r2SCAN predicts that tetragonal Na3SbS4 (space group P-421c) has a net moment of 0.00 μB/atom. r2SCAN gives tetragonal NiS₂ (space group P4̄m2, no. 115) a density of 3.60 g/cm³, an energy above competing phases of 524 meV/atom, a cohesive energy of 3.43 eV/atom and a states at Fermi level of 1.03 per eV per atom. In experiments on NiS2 (Pa-3), the density is 4.45 g/cm³ (pycnometry). r²SCAN ΔSCF with a full core hole gives the HS–Si(O)–Si–F surface dimer at +0.5% strain a Si 2p shift of the right atom of 1.04 eV. r²SCAN+rVV10 predicts that tetragonal Tl₂Bi₃O₄Br₃ (space group P4/mmm, no. 123) has a shear modulus of 25 GPa and a Young's modulus of 64 GPa. r2SCAN gives cubic LuZn₂ (space group Fd3̄m, no. 227) a shear modulus of 48.7 GPa and a Young's modulus of 122 GPa. r²SCAN0 gives rhombohedral Na₂CaMgF₆ (space group R3, no. 146) a calculated least direct gap of 10.35 eV, a density of 2.90 g/cm³ and an energy above competing phases of 47 meV/atom. PBEsol predicts that tetragonal In₂GaP₃ (space group I4̄m2, no. 119) has a lowest optical phonon at the zone centre (negative if imaginary) of 61.59 cm⁻¹, a mean lattice thermal conductivity at 300 K of 37.06 W/(m K), a lattice thermal conductivity across the c axis at 300 K of 41.55 W/(m K) and a mean lattice thermal conductivity at 300 K with a single isotope of each element of 37.92 W/(m K). PBEsol predicts that tetragonal PtS (space group P4₂/mmc, no. 131) (-1.5% strain applied along the [001] axis) has a shear modulus (Hill average) of 32.21 GPa, a Young's modulus (Hill average) of 90.33 GPa, an elastic constant C11 of 219.2 GPa, an elastic constant C12 of 67.41 GPa and an elastic constant C13 of 144.2 GPa. r2SCAN gives hexagonal Hf₂N₂Te (space group P6₃/mmc, no. 194) a density of 10.43 g/cm³, an energy above competing phases of -24 meV/atom, a cohesive energy of 6.55 eV/atom and a states at Fermi level of 0.07 per eV per atom. PBEsol, at 300 K with vibrations predicts that hexagonal Zr₅AlSb₃ (space group P6₃/mcm, no. 193) has a volume at 300 K with vibrations by PBEsol of 20.79 Å³ per atom. LDA gives body-centered cubic Li (initial structure: BCC) a volume of 18.5 Å³/atom. Experiment gives Li (Im-3m) a volume of 21.61 Å³/atom (293 K, diffraction). r²SCAN+U gives orthorhombic CsFeO₂ (space group Pnma, no. 62) a density of 4.86 g/cm³. r²SCAN+rVV10 predicts that rhombohedral Cs₂AgFeBr₆ (space group R3̄m, no. 166) has a largest atomic moment of 3.94 μB, a magnetisation of 0.00 T and a lead of parallel spins over the best other order of -33 meV per magnetic atom. PBE gives tetragonal ZrSiO₄ (space group P4̄m2, no. 115) (in the ZrTiO₄ lattice) a hole mass (harmonic mean over directions) of 0.666 m_e. HSE06 gives Na3LuTiO5 (space group C2/m) an electronic permittivity of 3.48, a lowest optical vibration at Γ of 84 cm⁻¹ and a highest vibration at Γ, with the longitudinal shift of 672 cm⁻¹. PBEsol gives orthorhombic HfAl₂ (space group Cmmm, no. 65) an energy of formation of -0.44 eV/atom. r2SCAN predicts that monoclinic Cr(OH)₂ (space group C2/m, no. 12) has an energy of formation of -1.31 eV/atom. HSE06@PBE predicts that a two-dimensional structure of ZrPtS₂Se₂ has a calculated smallest direct gap of 1.796 eV. r²SCAN+rVV10 predicts that tetragonal RbPbBrCl₂ (space group P4/mbm, no. 127) has an energy of formation of -1.66 eV/atom. r2SCAN predicts that monoclinic Na₂ZnSiO₄ (space group Pc, no. 7) has a net moment of 0.00 μB/atom. optB88-vdW gives hexagonal BN (space group P6̄m2, no. 187) (-4.5% equibiaxial strain in (0001)) (remark: doubtful) a hole mass (harmonic mean over directions) of 0.868 m_e. PBEsol gives MoV2 (space group Fd-3m) a bulk modulus of 229 GPa. PBEsol gives tetragonal Zr₃Zn (space group P4/mmm, no. 123) a net moment of 0.00 μB/atom. r²SCAN+rVV10 gives trigonal KLi₃P (space group P3̄m1, no. 164) an energy of formation of -0.53 eV/atom.